Simulation summary

[r²SCAN] trigonal Ge₃Si (P3m1), +2% isotropic strain within the (0001) plane (remark: doubtful: the gap is so narrow that the bands may be crossed or inverted): calculated band-gap energy = 0.04 eV
[HSE06] hexagonal Na₃Ca₄(PO₄)₃(TeO₃) (P6₃): calculated band-gap energy = 6.26 eV
[HSE06] monoclinic Ba₂ErBiO₆ (C2/m) (remark: 4f levels left out): calculated band-gap energy = 3.66 eV
[r²SCAN] orthorhombic Ti₂Co₃NiAl₁₀ (Amm2), [010] axis strained by +1.6%, remaining dimensions unchanged: calculated band-gap energy = 0.00 eV
[GLLB-SC] orthorhombic H₃GaNF₃ (Aem2), +1.5% isotropic strain within the (010) plane: calculated band-gap energy = 8.95 eV
[r²SCAN0] monoclinic PdSeO₃ (P2₁/m), -2.4% isotropic strain within the (001) plane: calculated band-gap energy = 3.67 eV [lab value: PdSeO3 (P21/m): optical gap 2.71 eV (nanostructure, 2 layers, UV-vis absorption)]
[HSE06] orthorhombic Sr₂InAlO₅ (Cmc2₁): calculated band-gap energy = 4.43 eV
[HSE06] La4BiSbAs2 (P2/m): calculated band-gap energy = 0.00 eV
[sX-LDA] triclinic C₂₂H₁₀Cl₄N₂ (P1̄), at 6 gigapascals: calculated band-gap energy = 1.54 eV
[HSE06] rhombohedral Mg₄SnSe₅ (R3̄m): calculated band-gap energy = 1.40 eV
[r²SCAN+rVV10] monoclinic NaAg₂I₃ (Cc): calculated band-gap energy = 2.37 eV
[HSE06] Pd5Ni (R32), (10-10) surface, 5.4 Å film: calculated band-gap energy = 0.00 eV